Computed values

crystal, symmetry, system, measured, functional, result
rhombohedral ordered Cd₀.₄Zn₀.₆S₀.₄Te₀.₆, #160, +2% biaxial strain in the (0001) plane, -, HSE06 hybrid DFT, theoretical lowest direct bandgap 1.103 eV; total energy per atom referenced to zero strain 5.746 meV atom⁻¹; mean in-plane normal stress in the tension-positive convention 1.795 GPa
La2ZnTiO6, P21/c, "(010) surface, 8.4 Å film", "bulk La2ZnTiO6 (P21/c): band gap 3.9 eV (powder, diffuse reflectance)", r2SCAN meta-GGA, theoretical lowest direct bandgap 3.463 eV
orthorhombic Pb₂MgS₃, #38, -, -, DFT (PBEsol), theoretical lowest direct bandgap 0.877 eV
CaO, Pm-3m, -, "CaO (NaCl structure, Fm-3m): smallest direct gap 6.88 eV (2 K, at X)", HSEsol, theoretical lowest direct bandgap 4.749 eV
monoclinic Y₂C₃N₆, #12, "-4.5% biaxial strain in the (001) plane, other dimensions held", -, v2-sregTM, theoretical lowest direct bandgap 2.495 eV
triclinic ZnTlAlSeTe₃, #1, -, -, HSE06 hybrid DFT, theoretical lowest direct bandgap 1.265 eV
tetragonal CuBS₂, #122, +3.38% shear strain between [110] and [001], "CuBS2 (I-42d): optical gap 3.61 eV (at an unstated temperature, by diffuse reflectance, on a powder)", v2-sregTM, theoretical lowest direct bandgap 1.740 eV
monoclinic ordered Hf₀.₅Zr₀.₅Se₁.₇₅Te₀.₂₅, #6, +1.5% uniaxial strain along [100], -, B3PW91, theoretical lowest direct bandgap 0.884 eV
rhombohedral ScCa₂BiO₆, #146, -, -, HSE06 hybrid DFT, theoretical lowest direct bandgap 3.960 eV
rhombohedral NaBiTe₂, #160, -, -, RS-DDH+SOC, theoretical lowest direct bandgap 0.934 eV
orthorhombic aluminum orthoniobate (AlNbO₄), #18, "+1% biaxial strain in the (100) plane, other dimensions held", -, HSE06 hybrid DFT, theoretical lowest direct bandgap 4.103 eV
monoclinic lead(II) titanate (PbTiO₃), #12, "(010) face, 7.6 Å film", -, SOGGA, theoretical lowest direct bandgap 2.553 eV
Pb3ZrTi2O9, P4/mmm, -, -, HSE06 hybrid DFT, theoretical lowest direct bandgap 2.765 eV
orthorhombic Cs₂P₂SO₅, #44, -2% biaxial strain in the (001) plane, -, HISS, theoretical lowest direct bandgap 6.281 eV
C18H14O2Se2, P-1, on the lattice of C18H14O2S2, -, GW (G0W0 from r²SCAN), theoretical lowest direct bandgap 2.315 eV
tetragonal Tl₂PtCl₅Br, #107, -, -, HSE06 hybrid DFT, theoretical lowest direct bandgap 2.854 eV